DFT results

When KHSO4 in No. 19 is calculated with r2SCAN, the calculated least direct gap is 6.21 eV.
When Ac2O2(C4O4) in C2/m is calculated with HSE06, the calculated least direct gap is 4.42 eV.
When Na4BaBi2 in R-3m is calculated with HSE06, the calculated least direct gap is 0.67 eV.
We ran HSE06 on LiNbTeO6 in P312 and found that its calculated least direct gap is 3.76 eV.
When Sr2Hf2Ta2O11 in No. 14 is calculated with HSE06, the calculated least direct gap is 5.15 eV, the calculated band gap with spin-orbit coupling is 5.07 eV, the density is 8.25 g/cm³ and the energy above competing phases is 26 meV/atom.
When AcZnAsO in P4/nmm is calculated with HSE06, the calculated least direct gap is 1.10 eV.
We ran HSE06 on CsMgF3 in No. 194 and found that its calculated least direct gap is 8.97 eV.
When CsNa2BP2 in I4/mmm is calculated with HSE06, the calculated least direct gap is 2.82 eV.
When TlLa5S8 in No. 82 is calculated with HSE06, the calculated least direct gap is 2.55 eV.
We ran HSE06 on PtGeTe in No. 29 and found that its calculated least direct gap is 0.82 eV.
When La2HgZrO6 in No. 58 is calculated with HSE06, the calculated least direct gap is 4.05 eV.
When Ac2GeCl2 in No. 164 is calculated with HSE06, the calculated least direct gap is 1.12 eV.
When PbSiF6 in No. 166 is calculated with HSE06, the calculated least direct gap is 7.93 eV.
We ran HSE06 on BaAsS3 in No. 14 and found that its calculated least direct gap is 3.35 eV.
When LaBiO3 in No. 14 is calculated with HSE06, the calculated least direct gap is 4.48 eV.
We ran HSE06 on CsYSe4 in No. 125 and found that its calculated least direct gap is 1.95 eV.
When AgCrGeS4 in No. 12 is calculated with r2SCAN, the calculated least direct gap is 1.55 eV.
We ran HSE06 on Tl2CaZnF6 in No. 225 and found that its calculated least direct gap is 5.52 eV, its calculated band gap with spin-orbit coupling is 5.32 eV, its density is 6.50 g/cm³ and its energy above competing phases is 10 meV/atom.
In experiments on Mg3SbN (Pm-3m), the smallest direct gap is 1.3 eV (film, 295 K, optical absorption onset). We ran HSE06 on Mg3SbN in No. 221 and found that its calculated least direct gap is 1.56 eV.
When Y4Bi2O9 in No. 12 is calculated with HSE06, the calculated least direct gap is 4.08 eV.
When NaBa2NCl2 in P-3m1 is calculated with r²SCAN+rVV10, the calculated least direct gap is 1.49 eV.
We ran r²SCAN+D4 on Ho3O4Cl in R-3m (remark: 4f levels left out) and found that its calculated least direct gap is 5.30 eV.
When AlCrO3 in No. 148 is calculated with r2SCAN, the calculated least direct gap is 3.40 eV.
We ran HSE06 on PdGa2S4 in No. 136 and found that its calculated least direct gap is 2.69 eV.